Computed values

RuRh₃ (space group Pm-3m) by r²SCAN -> ΔEf 0.04 eV per atom
Sr2Mg12Sn7 (space group P-6) by r²SCAN -> ΔEf -0.37 eV per atom
Pt₇Zn₃ (space group C2/m) by r²SCAN -> ΔEf -0.41 eV per atom
Ti₂Pt (space group I4/mmm) by MS-PBEl (remark: doubtful: it includes the strain energy of another functional's geometry) -> ΔEf -0.77 eV per atom
HgZn₂In₄Se₉ (space group P3m1) by r²SCAN+rVV10 -> ΔEf -0.60 eV per atom
La₈SiBi₅ (space group I-4) by r²SCAN+rVV10 -> ΔEf -1.07 eV per atom
TaMoRuCo₅ (space group Amm2) by SOGGA -> ΔEf -0.16 eV per atom
Ca₂PtNiO₆ (space group R-3) by HSE (remark: doubtful: it includes the strain energy of another functional's geometry) -> ΔEf -1.56 eV per atom
BaAsO₂Cl (space group Cmcm) by r²SCAN -> ΔEf -2.19 eV per atom
YAgAl (space group C2/m) by r²SCAN -> ΔEf -0.44 eV per atom
YMgAg2 (space group Fm-3m) by r²SCAN -> ΔEf -0.29 eV per atom
Zr0.25Y0.75B12 (space group Fm-3m), random alloy by r²SCAN -> ΔEf -0.26 eV per atom
Rb₂Rh₂NpS₆ (space group C2/m) by r²SCAN -> ΔEf -1.23 eV per atom
cyanospinel potassium tetracyanomercurate by revTPSS -> ΔEf 0.02 eV per atom; vs experiment: formation enthalpy = -32.2 kJ/mol
chalcopyrite copper gallium telluride (space group I-42d) by LAK -> ΔEf -0.38 eV per atom; vs experiment: formation enthalpy = -168.2 kJ/mol, or -0.4358 eV/atom
Y₂Zn₁₇ (space group R-3m) by r²SCAN -> ΔEf -0.28 eV per atom; vs experiment: formation enthalpy = -533 kJ/mol (298 K, Zn vapour pressure)